DFT results

ordered Zr1.5Ti0.5CuAu3 in No. 107 by PBEsol+DMFT -> largest persistent d-electron local moment in the paramagnet 0.744 Bohr magnetons, max. d-shell μ_inst 1.750 Bohr magnetons, mass enhancement m*/m 1.449
YMoO3 in Pnma, (001) surface by r²SCAN+U -> surface energy per unit area 1.7 J/m^2
theta-CuAl2 in No. 140 by r2SCAN meta-GGA -> enthalpy of formation -0.2 eV/atom [experiment: formation enthalpy -9.75 kcal/mol (298 K)]
Ag1 Cu1 Ge1 Se3 in No. 9, point defect Al_Ge by HSE06 hybrid DFT -> acceptor level (-1/0) above E_v 0.16 eV, acceptor level (-1/0) below E_c 0.29 eV
Ta1 W3 (100) surface in No. 225, outermost layer 2 W, subsurface TaW and, on the other side, outermost layer TaW, subsurface 2 W by r2SCAN meta-GGA -> surface energy γ̄ (mean of top and bottom surfaces) 4.34 J/m^2, directionally averaged mean tensile surface stress f 2.7 N/m
Cu3 Gd11 O24 Sr1 Th1 in No. 1 by HSE06 hybrid DFT -> calculated density 7.79 g cm⁻³, energy above the convex hull of competing phases 66 meV/atom
Ag1 Br4 Li1 Pb1 in No. 74 by r²SCAN shifted to the HSE06 gap with spin–orbit coupling -> long-wavelength index of refraction 2.10, high-frequency dielectric constant 4.39, real refractive index (589 nm) 2.20, zero-frequency electronic birefringence Δn(0) 0.054, birefringence Δn at 589 nm 0.059, reciprocal dispersive power 13
KCuP3O9 in P1 by HSE06 hybrid DFT -> maximum absolute site-projected moment within Cu spheres 0.82 Bohr magnetons
In2GaAlP4 in Cm by DFT (PBEsol) -> lowest q = 0 optical phonon frequency ν_opt (minus sign if imaginary) 60.41 cm⁻¹
BaCa2SbAs in P4mm by r²SCAN+rVV10 -> conduction-band effective mass parallel to the ab plane 0.39 m₀, electron effective mass along c 1.7 m₀
C2H8N6NiS2 in P21/c by r²SCAN+rVV10 -> V/N 10 Å³ per atom [experiment: volume 10.35 Å³/atom (293 K, diffraction)]
Al2 C1 Ni1 V3 in No. 227 by r2SCAN meta-GGA -> rigidity modulus 146 GPa, E-modulus 353 GPa, negative ratio of transverse to axial strain 0.21, calculated density 5.55 g cm⁻³, bulk modulus B 201 GPa, universal anisotropy index (5G_V/G_R + K_V/K_R − 6) 0.01
Cmm2 V2MoO8(010) on I4/mmm KrF2(101) by r²SCAN+rVV10 -> work of separation 0.60 J/m^2, shortest nearest-neighbor distance across the interface 1.79 Å, dipole potential step across the interface -0.94 eV
Co2 Ta1 V1 in No. 123 by r2SCAN meta-GGA -> elastic stiffness constant C11 309 GPa, elastic stiffness constant C12 148 GPa, elastic stiffness constant C13 161 GPa, elastic stiffness constant C33 320 GPa, elastic stiffness constant C44 107 GPa, elastic stiffness constant C66 110 GPa
CrNb15O13 in P4/nmm by r2SCAN meta-GGA -> V/N 13 Å³ per atom
Ga4 In3 Pd4 in No. 71 by r2SCAN meta-GGA -> calculated E_g 0.0 eV
S5 Se3 Sn3 W1 in No. 8 by mBEEF -> DOS within ~0.4 eV of E_F 0.393 states/eV per atom
Au2 Ga3 Hf2 Ir1 Zr1 in No. 38 by r2SCAN meta-GGA -> mean Bader charge on hafnium atoms 1.78 e, mean Bader charge on zirconium atoms 1.72 e, mean Bader charge on iridium atoms -1.86 e, mean Bader charge on gold atoms -2.00 e, mean Bader charge on gallium atoms 0.19 e
Mg3 Se4 Sn1 in No. 123, fixed Mg3SnS4 cell by HSE06 hybrid DFT -> DOS within ~0.2 eV of E_F 0.019 states/eV per atom
In4 O12 Sn3 in No. 2, point defect Cu_In by the study of a defect (r²SCAN, against HSE06's band edges) -> ΔE_f of the defect at midgap under optimal growth conditions for its formation 1.49 eV
Nb6 Os1 Pd1 in No. 200 by r2SCAN meta-GGA -> rigidity modulus 92 GPa, E-modulus 242 GPa
ordered Ga0.5Al0.5BN2 in No. 160, at p = 5 GPa by HSE06+BSE -> binding energy of the lowest Q = 0 exciton 0.454 eV, energy of the lowest optically active exciton 4.478 eV, n at 589 nm including e–h interaction 2.217
αII-VO(PO4), conduction-band electrons by r²SCAN with spin–orbit coupling (remark: The electrons are so heavy that they may hop rather than move in bands, which the calculation assumes) -> peak relaxation-time-normalized power factor at room temperature 11 ×10¹⁰ W/(m K² s), peak relaxation-time-normalized power factor at 600 K 17 ×10¹⁰ W/(m K² s), peak relaxation-time-normalized power factor at 900 K 16 ×10¹⁰ W/(m K² s)
Be1 Cd2 S4 Zn1 in No. 160 by PET-OMat-S (machine-learned potential) -> elastic stiffness constant C44 20.97 GPa, Poisson's ratio ν_H in the Hill approximation 0.334, longitudinal sound speed in the polycrystalline material 4.732 km/s, isotropic aggregate V_S 2.361 km/s, Debye characteristic temperature from elastic data 283.3 K
Ca1 Cu1 Fe1 Ge2 in No. 119 by AM05 (remark: not the ground state; doubtful: it includes the strain energy of another functional's geometry) -> enthalpy of formation -0.3 eV/atom
Co3 Ni2 in No. 123, (110)-plane biaxial strain: +1.5% by PBEsol+SOC -> DOS within ~0.2 eV of E_F 1.113 states/eV per atom, maximum local spin moment 1.689 Bohr magnetons, maximum absolute m_orb over all atomic sites 0.073 Bohr magnetons
F6 Lu1 Na1 Rb2 in No. 87 by r²SCAN+SOC -> V/N 17 Å³ per atom
tetragonal Sr2TiO4(001) on a cubic GaAs(110) substrate by r²SCAN+rVV10 -> work of separation 0.780 J/m^2, shortest nearest-neighbor distance across the interface 1.89 Å, dipole potential step across the interface -2.99 eV
La2 Mg1 O6 Ti1 in No. 14, point defect La_Mg, at the chemical potential limit most favorable to the defect by r²SCAN with HSE06 band edges (remark: further charges may be stable) -> defect formation energy ΔH_D,q (q = +1, E_F = E_V) -1.45 eV
Br1 La5 Sb3 in No. 193 by r²SCAN+rVV10 -> imaginary part of the interband dielectric function at 3 eV 11, imaginary part of the interband dielectric function at 5 eV 11
Fr1 O2 Pt1 Rb2 in No. 58 by r²SCAN+rVV10 -> unsigned on-site spin magnetic moment (Pt, w/ SOC) 0.29 Bohr magnetons, unsigned on-site spin magnetic moment (O, w/ SOC) 0.16 Bohr magnetons
C14H18N4O12Zn in No. 2 by r²SCAN+rVV10 -> mean Bader atomic volume of nitrogen 12.4 Å³, mean Bader atomic volume of hydrogen 3.9 Å³, mean Bader atomic volume of zinc 9.1 Å³, mean Bader atomic volume of carbon 7.9 Å³, mean Bader atomic volume of oxygen 16.0 Å³